The ionization energy of the H atom is 13.60 eV.

For He, the ionization energy is 24.59 eV.

The ionization energy of Li is 5.39 eV.

Tables give the ionization energy of Be as 9.32 eV.